First-principles data

ordered LiZn0.75Cd0.25As (P-43m)
functional: PBEsol
mean electron effective mass: 0.04 m_e

Sb2Te2S (P21/m)
functional: HSE06
calculated least direct gap: 1.06 eV

YBS3 (P21)
functional: r2SCANh
volume: 19.0 Å³/atom

Hf3ZrSe8 (Amm2)
functional: HSE06@PBE
calculated band gap: 0.93 eV

Lu4GeC2Sb (P-6m2)
functional: r2SCAN+rVV10
density: 9.87 g/cm³
energy above competing phases: 60 meV/atom
cohesive energy: 5.86 eV/atom
states at Fermi level: 0.21 per eV per atom

bcc Nb
functional: LAK
volume: 19.0 Å³/atom
measured: volume = 17.98 Å³/atom (diffraction)

KCdGeAs2 (P-1)
functional: r2SCAN+rVV10
density: 4.79 g/cm³
energy above competing phases: -23 meV/atom
cohesive energy: 2.88 eV/atom

Cs2MoAs2 (R-3)
functional: r2SCAN
formation energy: -0.28 eV/atom

Heusler Co2MnSi
functional: r2SCAN
density: 7.66 g/cm³
cohesive energy: 4.83 eV/atom
states at Fermi level: 0.276 per eV per atom

Cs2KScI6 (Fm-3m)
functional: r2SCAN+rVV10
density: 4.01 g/cm³
energy above competing phases: 40 meV/atom
cohesive energy: 3.17 eV/atom

Tl2SnAs2S6 (P-3)
functional: HSE06
calculated least direct gap: 1.78 eV
measured: optical gap = 1.68 eV (at an unstated temperature, by diffuse reflectance)

InAl2As2Sb (I-4m2)
functional: PET-OMAD-S (machine-learned potential)
lowest optical phonon at the zone centre (negative if imaginary): 59.40 cm⁻¹
mean lattice thermal conductivity at 300 K: 18.32 W/(m K)
lattice thermal conductivity across the c axis at 300 K: 20.64 W/(m K)
mean lattice thermal conductivity at 300 K with a single isotope of each element: 18.43 W/(m K)

NaOs2O2Br6 (Immm)
functional: rev-vdW-DF2
depth of a free layer's highest filled level below the vacuum's: 6.13 eV
net moment of a free layer: 0 μB per nm²
calculated excess of a free layer's band gap over the crystal's: 0.00 eV
step in the vacuum level across a free layer: 0.00 eV

WSiC2 (R3m)
functional: MACE-MPA-0 (machine-learned potential)
remark: without LO-TO splitting
highest zone-center phonon frequency: 699 cm-1

LiGaO2 (I-42d)
functional: r2SCAN
net magnetic moment: 0.00 μB/atom

Sr2W2O3N3 (R-3m)
functional: r2SCAN
density: 8.36 g/cm³
energy above competing phases: -39 meV/atom
cohesive energy: 6.19 eV/atom
states at Fermi level: 0.14 per eV per atom

MgSb2O6 (P-31m)
functional: PBE
net magnetic moment: 0.00 μB/atom

In2AlN3 (Imm2), on the lattice of Ga2AlN3
functional: LDA
remark: doubtful
hole mass (harmonic mean over directions): 0.499 m_e

L10 TiAl, -1% axial strain in the [110] direction
functional: RPBE
volume: 16.5 Å³/atom

Ca5Si2N6 (C2/m)
functional: r2SCAN
volume: 14.2 Å³/atom

MgCd2Se3 (P3m1), As-on-Se substitution (site 2 of 6), 1 of 18 replaced
functional: HSE06
calculated gap between filled and empty levels: 0.000 eV

NaAuF4 (I4/mcm)
functional: r2SCAN
Fröhlich coupling α of the electrons: 7.03
mean energy of the longitudinal polar phonons: 37 meV
electronic permittivity behind the polarons: 2.48
static permittivity behind the polarons: 4.9

Cs6NaSbTe (P-6)
functional: r2SCAN
volume: 61.4 Å³/atom

BaMg2Sb2 (P-3m1)
functional: mBJ
calculated band gap: 1.33 eV